formula; symmetry; case; method; remark; mean atomic volume [A^3/atom]; measured
Ga2InSb2 (gallium indium antimonide); P-3m1; -; PET-OMat-S (machine-learned potential); -; 28.8; -
intermetallic Pt8Cd; I4/mmm; -; PET-MAD-S 1.6 (machine-learned potential); -; 15.7; -
Ta0.5W0.5Se2; P6_3/mmc; randomly mixed alloy; r2SCAN+rVV10; -; 21.4; -
SrPt2CuGa; I-4m2; -; DFT-r2SCAN; -; 19.4; -
LuNi7O12 (lutetium nickel oxide); Im-3; -; N12; doubtful; 8.9; -
NaFeW2O8 (sodium iron tungsten oxide); P2/c; -; r2SCAN+U; -; 11.8; -
A-type Y2O3; P-3m1; -; DFT-r2SCAN; -; 13.5; Y2O3 (Ia-3): volume 14.91 Å³/atom (diffraction)
intermetallic Sr2Ni; Pnma; -; r2SCAN+rVV10; -; 36.3; -
Ba2SrO3; Immm; Immm order; DFT (LDA); -; 18.9; -
CsYbS2 (cesium ytterbium sulfide); P6_3/mmc; -; SCAN+rVV10; -; 27.4; -
NiV2Te4; C2/m; -; DFT-r2SCAN; -; 21.3; -
Hf3Te (hafnium telluride); I-4; -; DFT-r2SCAN; -; 22.0; -